Ca2VO4Cl [Pbcm], promethium incorporated on the calcium sublattice, 4c position, (x, y, z) = (0.12, 0.25, 0) | r2SCAN with HSE06 band edges (remark: further charges may be stable; 4f levels left out) | transition level above valence band (+1/0) 3.89 eV
TeSe3O [P1] | r2SCAN and r2SCAN+rVV10 | highest polar longitudinal frequency 660 cm-1
Hf6ZrNb [Amm2] | r²SCAN | unscreened plasma energy of free electrons 2.84 eV | least unscreened plasma energy over polarisations 2.48 eV | lowest plasmon 17.21 eV | plasmonic quality −ε1/ε2 at 633 nm 0.23 | sunlight absorbed by an opaque piece 38 % | daylight through a 10 nm film 22 %
CdGeN2 [R-3m] | PBEsol | volume 16.0 Å³/atom
Ca2Co12P7 [P-6] | r²SCAN | permittivity at 633 nm (ε1) 2.2 | permittivity at 633 nm (ε2) 23
LaYTe2 [R3m] | r2SCAN+rVV10 | unscreened plasma energy of free electrons 1.93 eV | least unscreened plasma energy over polarisations 1.63 eV | lowest plasmon 14.94 eV | sunlight absorbed by an opaque piece 55 % | daylight through a 10 nm film 67 % | width of hyperbolic range 0.00 eV
M-type LuTaO4 [C2/c], P substituting for O (3-fold site), 1 in 16 | r²SCAN | substitution energy 7.94 eV
RbNa2BO3 [Pmmn] | r²SCAN | electron mass (along b) 0.38 m_e | electron mass (along c) 0.51 m_e | electron mass (along a) 0.55 m_e
Sr(NH2)2 [P21/c] | r²SCAN | electron effective mass 0.48 m_e
Ca5CuAg2 [Pbam] | r²SCAN | resistivity times mean free path along worst axis 26.5 ×10⁻¹⁶ Ω m²
Cu6Zn8Si [R-3] | r²SCAN | unscreened plasma energy of free electrons 5.96 eV | least unscreened plasma energy over polarisations 5.09 eV | lowest plasmon 13.70 eV | plasmonic quality −ε1/ε2 at 633 nm 0.80 | sunlight absorbed by an opaque piece 28 % | daylight through a 10 nm film 27 %
Rb2Pu3O8(TeO3)2 [P-1] | r²SCAN | formation energy -2.24 eV/atom
LaMgIrSi2 [I-4m2] | r²SCAN | quadrupole coupling size (Mg) 1.49 MHz | highest NQR line (Mg) 0.446 MHz | field gradient Vzz (Si) -2.15 ×10²¹ V/m²
Sr4Ag4AsPBi2 [P3m1], 1 + 1 superlattice | PBEsol | computed band gap 0.00 eV
ordered MoS1.25Se0.25Te0.5 [Pm], neutral lithium at an interstitial site, 24-atom host supercell, chemical potentials taken from the elemental phases | rev-vdW-DF2 (remark: doubtful: it includes the strain energy of another functional's geometry) | formation energy -0.68 eV
2H-MoSe2 [P63/mmc] | Boltzmann equation in r2SCAN+rVV10 | share of the lattice thermal conductivity that is tunnelling between modes at 300 K by the Boltzmann equation in r2SCAN 0.00 % | ratio of the best direction's lattice thermal conductivity to the worst's at 300 K by the Boltzmann equation in r2SCAN 29.93 | lattice thermal conductivity in its worst direction at 300 K by the Boltzmann equation in r2SCAN 1.64 W/(m K) | mean width of the phonons, as a share of their frequency, at 300 K by the Boltzmann equation in r2SCAN 0.30 % | mean lattice thermal conductivity in r2SCAN with dispersion forces at 300 K 33.3 W/(m K) [observed: thermal conductivity 35 W/(m K) (in the basal plane, 295 K, time-domain thermoreflectance)]
laurionite-type Pb(OH)I, nitrogen incorporated on the oxygen sublattice | r2SCAN with HSE06 band edges | unpaired electrons (charge +2) 1 | unpaired electrons (charge +1) 0.00 | unpaired electrons (charge 0) 1 | unpaired electrons (charge -1) 0.00
HfSiO4 [I41/amd], nitrogen incorporated on the oxygen sublattice neighboring fluorine incorporated on the oxygen sublattice | PBE0 | transition level above valence band (+3/+2) 1.13 eV | transition level above valence band (+2/+1) 1.41 eV | transition level above valence band (+1/0) 2.53 eV
SrLaZnGa [F-43m] | r²SCAN | unscreened plasma energy of free electrons 3.13 eV | lowest plasmon 10.97 eV | plasmonic quality −ε1/ε2 at 633 nm 0.22 | sunlight absorbed by an opaque piece 38 % | daylight through a 10 nm film 21 % | mean interband ε2 from 800 to 2500 nm 35
YCu4Ag [F-43m] | PBEsol (remark: without LO-TO splitting) | highest zone-center phonon 288 cm-1
BaSr2F6 [I4/mmm], interstitial Sr | r2SCAN with HSE06 band edges (remark: further charges may be stable) | unpaired electrons (charge +2) 0.00 | unpaired electrons (charge +1) 1
MnPt8 [I4/mmm] | PBEsol | magnetic moment 0.50 μB/atom
Sc11Nb3O24 [P1], Mg on Sc's site, site 1a at 0.02 0.8 0.68 | r2SCAN with HSE06 band edges (remark: further charges may be stable) | transition level above valence band (0/-1) 0.93 eV | transition level below conduction band (0/-1) 3.87 eV
NdTeCl [P4/nmm], conduction-band electrons | r2SCAN+SOC (remark: The undoped crystal's own electrons and holes change the coefficient by 10 μV/K or more up to 10¹⁸ per cm³ at 600 K and up to 10¹⁹ at 900 K, and the second set's often at heavier doping and lower temperature too. Those values hang on the gap, and on giving electrons and holes the same relaxation time. r2SCAN usually makes a gap too narrow. In the DFT code and without spin-orbit coupling, HSE06 gives these bands a gap of 1.00 eV) | highest power factor over relaxation time (300 K) 3.0 ×10¹⁰ W/(m K² s) | highest power factor over relaxation time (600 K) 8.2 ×10¹⁰ W/(m K² s) | highest power factor over relaxation time (900 K) 14 ×10¹⁰ W/(m K² s)
CO2 [R-3m] | GLLB-SC | computed smallest direct gap 11.95 eV
C4H4TlI3N2 [P-1], ε_[010] = -0.75%, uniaxial | r2SCAN+D3(BJ) | lattice constant a 7.432 Å | lattice constant b 9.438 Å | lattice constant c 9.601 Å | density 3.819 g/cm³ | mean distance to the nearest neighbour 1.572 Å | shortest distance from N to its first shell of neighbours 1.330 Å
Al2O3, Ca migration by the vacancy mechanism, corundum, on Al's site, paired with a vacancy of Al, charge -4 | RPA+ on r2SCAN's orbitals (remark: 2 of the search's elastic bands or relaxations gave no result, which could hide a lower path; The guest and the vacancy have formal charges of one sign, so they may repel, and be kept together only by the definition; this method missed its lab check) | migration barrier (within the (0 0 1) plane) 2.63 eV
Ag2(SH)Cl [P4mm] | r2SCAN+rVV10 | electrons per atom (filled shells, Cl 3p) 5.7 | band centre from the valence band top (filled shells, Cl 3p) -2.80 eV
Nb2TiSe6, free-standing 2D crystal | r²SCAN | work function 5.17 eV
Y2MoO6 [I41/acd] | r²SCAN | rms displacement along one axis at 0 K (Y) 0.035 Å | rms displacement along one axis at 0 K (Mo) 0.038 Å | rms displacement along one axis at 0 K (O) 0.059 Å
SrRh4Ga6 [P-6m2] | r²SCAN | mean Bader charge (Sr) 1.37 e | mean Bader charge (Rh) -0.91 e | mean Bader charge (Ga) 0.38 e
Co4Pd [R-3m] | EAM (force field) | lowest optical phonon at the zone centre (negative if imaginary) 66.32 cm⁻¹